glassy TaAlZrOx (Ta:Al:Zr = 50:31:19) by r²SCAN with HSE06's shift (remark: a learned potential made the glass) → calculated optical band gap Eg from the Tauc plot 4.817 eV, refractive index at a wavelength of 633 nm 2.024
amorphous Si55B45 oxynitride with 37% N by r²SCAN+rVV10 (remark: a learned potential made the glass) → harmonic specific heat at 500 K 1.07 J g⁻¹ K⁻¹, harmonic specific heat at 600 K 1.15 J g⁻¹ K⁻¹
Sn2InTlBr6 (space group R3) by HSE06 → calculated min. direct gap 3.49 eV, calculated band gap including spin-orbit coupling 3.13 eV, calculated lowest direct energy gap with spin–orbit effects 3.30 eV
In3Se4 (space group Fd-3m), spin-orbit: if heavy by isotropic Eliashberg theory in r²SCAN → superconducting critical temperature Tc from the isotropic Eliashberg equations 5.0 K
Tl3O4 (space group Fd-3m) by r2SCAN → Fermi-level density of states g(EF) in the presence of SOC 0.24 per eV per atom
BiBaO2F (space group P21/m) by r2SCAN → Bi–O nearest-neighbor distance 2.05 Å, Ba–F nearest-neighbor distance 2.61 Å
CuAuTiMg (space group F-43m) by EAM (force field) → minimum optical phonon frequency ω_min at the Γ point (imaginary modes negative) 122.6 cm⁻¹
ZnCo2Nb (space group P4/mmm) by r2SCAN → R at λ = 450 nm 51 %, R at λ = 550 nm 53 %, R at λ = 633 nm 53 %, R at λ = 650 nm 53 %
zircon-type LuPO4 by PBE0 → second-order elastic constant C33 394 GPa, second-order elastic constant C44 83.4 GPa, second-order elastic constant C66 23.3 GPa [measured: C33 = 382 GPa (Brillouin scattering), C44 = 84.6 GPa (Brillouin scattering), C66 = 21.7 GPa (Brillouin scattering)]
CaSbF5 (space group C2/c) by r2SCAN → hole effective mass at 3° from [101] 3.3 m_0, effective mass of holes in the b direction 7.9 m_0, hole effective mass at 2° from [10−1] 8.2 m_0
DyCu3Mn4O12 (space group Im-3) by r²SCAN+U → EFG asymmetry parameter η at the Mn site 0.00, Mn NQCC (absolute value) 10.4 MHz, highest nuclear quadrupole resonance frequency of manganese 3.12 MHz, electric field gradient Vzz at O -7.94 ×10²¹ V/m², EFG asymmetry parameter η at the O site 0.88, O NQCC (absolute value) 4.91 MHz
PdAg2Zn (space group P4/mmm) by r2SCAN → ε″ (interband, 0.5 eV) 32, ε″ (interband, 0.75 eV) 34, ε″ (interband, 1 eV) 36, ε″ (interband, 1.25 eV) 28, ε″ (interband, 1.5 eV) 21, ε″ (interband, 2 eV) 15
Y3AsTe2 (space group P-3m1), -0.75% biaxial strain in the (0001) plane by PET-OMat-S (machine-learned potential) → minimum optical phonon frequency ω_min at the Γ point (imaginary modes negative) 77.53 cm⁻¹
cubic NaBr(110) deposited on tetragonal K2PdCl4(001), fit 2 by r²SCAN+rVV10 → separation work 0.214 J m-2, minimum interfacial distance 2.76 Å, interface dipole Δ 1.92 eV
HfAgRbTe3 (space group P21/m) by r²SCAN+rVV10 → Bader partial charge averaged over Rb sites 0.79 e, Bader partial charge averaged over Ag sites 0.05 e, Bader partial charge averaged over Hf sites 1.86 e, Bader partial charge averaged over Te sites -0.90 e
BaNi2SiO6 (space group P-6m2) by r²SCAN+U → volume 13 A^3/atom
BaMn2(PO4)2 (space group I41/acd) by r²SCAN+U → Mn NQCC (absolute value) 20.6 MHz, highest nuclear quadrupole resonance frequency of manganese 6.14 MHz, electric field gradient Vzz at P 0.59 ×10²¹ V/m², EFG asymmetry parameter η at the P site 0.41
MgAgP2O7 (space group C2), at 600 K by r2SCAN → median heat-carrier MFP 5.5 nm, median group speed of heat-conducting phonon modes 3.2 km s⁻¹, τ_median of heat-conducting phonons 1.7 ps
BaSrC2O6 (space group C2/c) by r2SCAN → Fröhlich α (holes) 8.74, ⟨ħω_LO⟩ 45 meV
wurtzite ZnO (space group P63mc), Co substituting for Zn, 1 in 24 by DD-r²SCANH → calculated HOMO-LUMO gap 2.872 eV, cell spin magnetic moment 3 μB, largest local spin magnetic moment μ_spin 2.623 μB
TaAgCl6 (space group R-3), point defect Ni_Ag, 1 in 4 by WC (remark: doubtful: it includes the strain energy of another functional's geometry) → substitution energy E_sub 0.6 eV
AlVRh2 (space group I4/mmm) by r2SCAN → Rh–Al nearest-neighbor distance 2.62 Å, Rh–V nearest-neighbor distance 2.62 Å
B2 ErMg(100) deposited on cubic ZrN(100) by r²SCAN+rVV10 → separation work 2.16 J m-2, minimum interfacial distance 2.46 Å, work function difference (ErMg minus ZrN) 0.962 eV
Rh3MoTi4 (space group I4/mmm) by r2SCAN → ε″ (interband, 3 eV) 22, ε″ (interband, 5 eV) 12
CuTeSe3 (space group P-1) by HSE06 → calculated E_gap 0.0 eV
Nb4CoS8 (space group P63/mmc) by r2SCAN → square root of the per-axis mean-square displacement (MSD) of Co at 298 K 0.082 Å, square root of the per-axis mean-square displacement (MSD) of Nb at 298 K 0.064 Å, square root of the per-axis mean-square displacement (MSD) of S at 298 K 0.072 Å
Cs2Pt3USe6 (space group Fmmm) by HSE06 → calculated E_gap 1.8 eV
Zn3Ba2Si (space group P-6m2) by HSE06 → volume 28 A^3/atom
GaInF4 (space group C2/c), n-type carriers by HSE06 + spin-orbit coupling → maximum power factor divided by relaxation time at 300 K 12 ×10¹⁰ W/(m K² s), maximum power factor divided by relaxation time at 600 K 31 ×10¹⁰ W/(m K² s), maximum power factor divided by relaxation time at 900 K 53 ×10¹⁰ W/(m K² s)
Sr2RhPtSn4 (space group Amm2) by r2SCAN → electric field gradient Vzz at Rh -3.19 ×10²¹ V/m²
C14H14F2N2NiO10S2 (space group P-1) by r²SCAN+rVV10 shifted to the HSE06 gap → zero-frequency electronic refractive index 1.74, high-frequency dielectric constant 3.02, RI at 589 nm 1.77, long-wavelength Δn 0.319, birefringence Δn at 589 nm 0.352, Abbe number 30
rhombohedral MoB2(10-14) deposited on rhombohedral KPrTe2(0001) by r²SCAN+rVV10 → minimum interfacial distance 3.10 Å, interface dipole Δ 2.37 eV